Within r2SCAN+U+rVV10, VCs3Cl6 in P21/c, no. 14 is found to have an energy above hull of 38 meV/atom and a density of 3.25 g/cm³.
BeK2GeSe4 in I-4, no. 82 was studied in r2SCAN+rVV10, where its energy above hull equals 26 meV/atom, its cohesive energy equals 3.54 eV/atom and its density equals 3.79 g/cm³.
Within r2SCAN+rVV10, GaNaI2 in P4/mmm, no. 123 is found to have an energy above hull of 73 meV/atom, a cohesive energy of 2.63 eV/atom, a density of 4.27 g/cm³ and a formation energy with spin-orbit coupling of -0.854 eV/atom.
Within r2SCAN, GdH3 in P-3c1 is found to have an energy above hull of 0.0 meV/atom, a cohesive energy of 3.43 eV/atom and a density of 6.66 g/cm³. Experimentally, it has a density of 6.57 g/cm³.
YBaF6 in P-1, no. 2 was studied in r2SCAN, where its energy above hull equals 81 meV/atom, its cohesive energy equals 5.20 eV/atom and its density equals 4.68 g/cm³.
Y4N2Te2Se in C2/m, no. 12 was studied in r2SCAN, where its energy above hull equals 48 meV/atom, its cohesive energy equals 5.55 eV/atom, its density equals 5.45 g/cm³ and its formation energy with spin-orbit coupling equals -1.867 eV/atom.
Within r2SCAN, Cu5Ca4O10 in Cmme, no. 67 is found to have an energy above hull of 5 meV/atom, a cohesive energy of 4.78 eV/atom and a density of 4.57 g/cm³.
K2Mo2O5(SeO3)2 in Pnma was studied in r2SCAN, where its energy above hull equals 0.0 meV/atom, its cohesive energy equals 4.64 eV/atom and its density equals 3.92 g/cm³.
Within r2SCAN, PbO2 in I4/m, no. 87 is found to have an energy above hull of 76 meV/atom, a cohesive energy of 3.72 eV/atom, a density of 7.49 g/cm³ and a formation energy with spin-orbit coupling of -0.804 eV/atom. As measured, PbO2 (P42/mnm) has a cohesive energy of 970.7 kJ/mol (298 K). As measured, PbO2 (plattnerite, P42/mnm) has a density of 9.375 g/cm³ (given as specific gravity). As measured, PbO2 (rutile, P42/mnm) has a formation enthalpy of -0.957 eV/atom (298 K).
RbGa(HPO3)2 in P63mc was studied in r2SCAN, where its energy above hull equals 2 meV/atom, its cohesive energy equals 4.61 eV/atom and its density equals 3.39 g/cm³.
Zr2Rh2BiAs in Pm was studied in r2SCAN, where its energy above hull equals 35 meV/atom, its cohesive energy equals 5.54 eV/atom, its density equals 9.16 g/cm³ and its formation energy with spin-orbit coupling equals -0.942 eV/atom.
Within r2SCAN+U+rVV10, C10H22CoN4O16P4 in P-1, no. 2 is found to have an energy above hull of 194 meV/atom and a density of 2.06 g/cm³.
Within r2SCAN, spinel In2ZnO4 is found to have an energy above hull of 33 meV/atom, a cohesive energy of 4.28 eV/atom and a density of 6.71 g/cm³.
Within r2SCAN, wurtzite BeSe is found to have an energy above hull of 7 meV/atom, a cohesive energy of 4.09 eV/atom and a density of 4.24 g/cm³. Measurements on BeSe (F-43m) find a cohesive energy of 725 kJ/mol, or 3.76 eV per atom (heats of formation). Measurements on BeSe (sphalerite, F-43m) find a density of 4.315 g/cm³.
Within r2SCAN, Cu2Bi2O2SeS in P4mm, no. 99 is found to have an energy above hull of 0.0 meV/atom, a cohesive energy of 3.68 eV/atom, a density of 8.54 g/cm³ and a formation energy with spin-orbit coupling of -0.636 eV/atom.
Within r2SCAN+U, PuKI4 in Cmc21, no. 36 is found to have an energy above hull of 60 meV/atom and a density of 4.40 g/cm³.
ZrPb3Li2Se6 in C2/m, no. 12 was studied in r2SCAN+rVV10, where its energy above hull equals 45 meV/atom, its cohesive energy equals 3.95 eV/atom, its density equals 6.68 g/cm³ and its formation energy with spin-orbit coupling equals -1.004 eV/atom.
ZnH2C4O4 in C2/c, no. 15 was studied in r2SCAN, where its energy above hull equals 189 meV/atom, its cohesive energy equals 5.17 eV/atom and its density equals 2.49 g/cm³.
Within r2SCAN+rVV10, AgFr4Br3 in Cmmm, no. 65 is found to have an energy above hull of 115 meV/atom, a density of 5.07 g/cm³ and a formation energy with spin-orbit coupling of -1.381 eV/atom.
Within r2SCAN+rVV10, Sn4SBr6 in C2/m, no. 12 is found to have an energy above hull of 12 meV/atom, a cohesive energy of 3.11 eV/atom, a density of 4.92 g/cm³ and a formation energy with spin-orbit coupling of -0.751 eV/atom.
Within r2SCAN+rVV10, ReLiRbCl6 in P-31c, no. 163 is found to have an energy above hull of 36 meV/atom, a cohesive energy of 3.56 eV/atom, a density of 3.22 g/cm³ and a formation energy with spin-orbit coupling of -1.515 eV/atom.
C8H5BrO4 in P-1, no. 2 was studied in r2SCAN+rVV10, where its energy above hull equals 200 meV/atom, its cohesive energy equals 5.24 eV/atom and its density equals 2.14 g/cm³.
Rb2Mg3GeP4 in C222 was studied in r2SCAN+rVV10, where its energy above hull equals 19 meV/atom, its cohesive energy equals 3.19 eV/atom and its density equals 2.91 g/cm³.
PuP2O6F2 in C2/m, no. 12 was studied in r2SCAN+rVV10, where its energy above hull equals 0.0 meV/atom, its cohesive energy equals 5.57 eV/atom, its density equals 4.75 g/cm³ and its formation energy with spin-orbit coupling equals -2.885 eV/atom.
SbSeI in Pnma, no. 62 was studied in r2SCAN+rVV10, where its energy above hull equals 0.0 meV/atom, its cohesive energy equals 2.68 eV/atom, its density equals 5.66 g/cm³ and its formation energy with spin-orbit coupling equals -0.353 eV/atom. As measured, SbSeI (Pnma) has a density of 5.88 g/cm³ (298 K, X-ray) and a formation enthalpy of -77.31 kJ/mol, or -0.2671 eV/atom (powder, 298 K, electromotive force).
C4H3N3O4Zn in Pca21 was studied in r2SCAN+rVV10, where its energy above hull equals 388 meV/atom, its cohesive energy equals 4.78 eV/atom and its density equals 2.18 g/cm³.
Within r2SCAN, BeCsF3 in Pnma, no. 62 is found to have an energy above hull of 0.0 meV/atom, a cohesive energy of 4.81 eV/atom and a density of 3.62 g/cm³.
Within r2SCAN, RbSnS2O8 in P-3, no. 147 is found to have an energy above hull of 67 meV/atom, a cohesive energy of 4.31 eV/atom, a density of 3.55 g/cm³ and a formation energy with spin-orbit coupling of -1.583 eV/atom.
Within r2SCAN+rVV10, NH4CdCl3-type PbRbI3 is found to have an energy above hull of 0.0 meV/atom, a cohesive energy of 2.81 eV/atom, a density of 5.28 g/cm³ and a formation energy with spin-orbit coupling of -1.095 eV/atom.
Within r2SCAN, BaP3 in C2/m, no. 12 is found to have an energy above hull of 11 meV/atom, a cohesive energy of 3.87 eV/atom and a density of 3.85 g/cm³.
IrNa4O4 in I4/m, no. 87 was studied in r2SCAN, where its energy above hull equals 0.0 meV/atom, its cohesive energy equals 3.97 eV/atom, its density equals 4.87 g/cm³ and its formation energy with spin-orbit coupling equals -1.443 eV/atom.
Within r2SCAN, InAl3B4O12 in R32, no. 155 is found to have an energy above hull of 10 meV/atom, a cohesive energy of 6.39 eV/atom and a density of 4.07 g/cm³.